Computed values

Compound	Space group	Case	Theory	Calculated band gap [eV]	lab value
tetragonal YMgBi2	No. 129	-	r²SCAN+rVV10	0.00	-
half-Heusler ZrNiSn	-	-	r²SCAN+rVV10, corrected for spin-orbit coupling	0.61	band gap 0.46 eV (activation of high-temperature resistivity)
hexagonal LiO	No. 194	-	GW (G₀W₀@HSE06)	6.72	optical gap 3.0 eV (powder, 295 K, UV/Vis diffuse reflectance)
monoclinic K3CdF7	No. 8	-	HSE06	2.71	-
tetragonal LaY2In	No. 119	-	r2SCAN	0.00	-
orthorhombic Ba4AuS3	No. 47	-	HSE06	0.00	-
tetragonal MgAs2	No. 98	under 3 GPa	revTPSS	0.94	-
monoclinic Cs2K(CO3)2	No. 12	-	HSE06	0.05	-